Calculated properties

When NiB (Cmcm) is measured, the volume is 8.02 Å³/atom (diffraction). With DFT (r2SCAN), we obtain for NiB (Pnma) a cell volume per atom of 7.9 Å³ per atom. Calculations on monoclinic C8H24Cl2N2O (No. 15) with r2SCAN+rVV10 yield a cell volume per atom of 8.3 Å³ per atom. As measured, As2S3 (P21/c) has a volume of 23.14 Å³/atom (diffraction). Calculations on As2S3 (Pnma) with r2SCAN+D3(BJ) yield a cell volume per atom of 21.9 Å³ per atom. Experiment gives C6H4Br2S (P21/c) at ambient pressure a volume of 14.62 Å³/atom (173 K, diffraction). Calculations on C6H4Br2S (P21/c) (at 1 GPa) with r2SCAN+D3(BJ) yield a cell volume per atom of 13.1 Å³ per atom.